First-principles data

- Sc2ZrNiCu2Ga3 (space group Ima2): SevenNet-0 (machine-learned potential) mean atomic volume 16.3 Å³ per atom
- perovskite-type EuRh3B: r²SCAN mean atomic volume 15.0 Å³ per atom; vs measured: volume 14.69 Å³/atom (diffraction)
- rhombohedral BiAsSe3 (space group No. 160), under 2 GPa: HSE06+D3(BJ) mean atomic volume 23.4 Å³ per atom
- monoclinic hafnium tantalum selenide HfTaSe4 (space group No. 12): vdW-DF-cx mean atomic volume 22.6 Å³ per atom
- monoclinic PtIBr3 (space group No. 9): r2SCAN+rVV10 mean atomic volume 29.7 Å³ per atom
- Rb2Co2NpS4 (space group C2/m): r²SCAN mean atomic volume 23.9 Å³ per atom
- NbSbO4 (space group Pna21): r2SCANh mean atomic volume 13.5 Å³ per atom; vs measured: volume 13.47 Å³/atom (diffraction)
- trigonal Sb4TeSe3Cl4 (space group No. 156), (0001) biaxial strain, ε = -0.8%: rVV10 mean atomic volume 29.3 Å³ per atom
- tetragonal LaFeGeH (space group No. 129): r²SCAN mean atomic volume 17.1 Å³ per atom
- monoclinic Y4GeSb2Te (space group No. 10): r2SCAN+rVV10 mean atomic volume 28.4 Å³ per atom
- triclinic MgSO3·5H2O (space group No. 2): r2SCAN+rVV10 mean atomic volume 8.4 Å³ per atom
- orthorhombic PbSi4C2Ge3 (space group No. 44): PBEsol mean atomic volume 17.9 Å³ per atom